Computed values

1. rhombohedral Li3Ca2Mg (R-3m, #166): r2SCAN+rVV10 volume 27.9 Å³/atom
2. HgZrAs2O6 (R-3): DFT-r2SCAN volume 22.0 Å³/atom
3. monoclinic ICl (P21/c, #14): HSE06+D3 volume 33.2 Å³/atom [measured: volume 35.72 Å³/atom (diffraction)]
4. PdPtNi2Si4 (Pm): DFT-r2SCAN volume 13.5 Å³/atom
5. cubic ScNi2Al (Fm-3m, #225): DFT-r2SCAN volume 13.6 Å³/atom
6. orthorhombic La2Cu (Pnma, #62): DFT-r2SCAN volume 28.4 Å³/atom
7. ZnO, -1.6% biaxial strain in the (0001) plane: DFT-PBE volume 12.1 Å³/atom [measured: unstrained ZnO (P63mc): volume 11.90 Å³/atom (293 K, diffraction)]
8. trigonal Cs8Hf4AsF21 (P3m1, #156): DFT-r2SCAN volume 21.3 Å³/atom
9. trigonal MoAlN2 (P3m1, #156): PET-OMat-S (machine-learned potential) volume 11.3 Å³/atom
10. orthorhombic Cs2CaMgBi2 (Pccm, #49): r2SCAN+rVV10 volume 41.0 Å³/atom
11. orthorhombic NaLaMn2O6 (Imma, #74): DFT-PBE volume 12.2 Å³/atom
12. Na3LiH4 (Pm-3m): DFT-PBEsol volume 12.5 Å³/atom
13. trigonal He2MoS2 (P3m1, #156): r2SCAN+rVV10 volume 20.0 Å³/atom
14. CrGe2S3 (Immm): DFT-r2SCAN volume 18.4 Å³/atom
15. monoclinic SrSnSe2 (P21/m, #11): r2SCAN+rVV10 volume 29.2 Å³/atom
16. VCl2 (Fm-3m): PET-OMat-S (machine-learned potential) volume 20.2 Å³/atom
17. monoclinic K2Mn5Cl12 (C2/m, #12): r2SCAN+U+rVV10 volume 24.7 Å³/atom
18. κ-Co3AlC (Pm-3m): DFT-r2SCAN volume 10.3 Å³/atom
19. hexagonal CuBr (P63mc, #186): PET-OMAD-S (machine-learned potential) volume 21.8 Å³/atom [measured: volume 23.77 Å³/atom (diffraction)]
20. Ca2NiSi2 (C2/m): DFT-r2SCAN volume 20.1 Å³/atom
21. InGaAl2N4 (P-42m): DFT (LDA) volume 11.6 Å³/atom
22. Mo2Se3Te (P-3m1): PBE+D3(BJ) volume 20.7 Å³/atom
23. hexagonal MgB2: DFT (LDA) volume 9.2 Å³/atom [measured: volume 9.68 Å³/atom (diffraction)]
24. orthorhombic MoRu2B2 (Cmmm, #65): DFT-r2SCAN volume 10.9 Å³/atom
25. tetragonal La2NCl3 (P42/mcm, #132): r2SCAN+rVV10 volume 24.2 Å³/atom
26. orthorhombic KLi4Sb4 (Immm, #71): r2SCAN+rVV10 volume 23.2 Å³/atom
27. orthorhombic Na3AlP2 (Ibam, #72): LAK volume 22.1 Å³/atom [measured: volume 22.63 Å³/atom (diffraction)]
28. monoclinic Na2Be(CO3)2 (C2, #5): PBE0 volume 12.8 Å³/atom
29. cubic CdSe (F-43m, #216), -0.8% uniaxial strain along [001]: rSCAN volume 28.7 Å³/atom [measured: unstrained CdSe (P63mc): volume 28.05 Å³/atom (diffraction)]
30. tetragonal ordered Nb0.25Ta0.75 (P4/mmm, #123): DFT-PBEsol volume 17.6 Å³/atom
31. antifluorite Rb2Te (Fm-3m, #225): DFT-PBE volume 53.0 Å³/atom
32. rhombohedral BiAuSe2 (R-3m, #166): r2SCAN+rVV10 volume 31.6 Å³/atom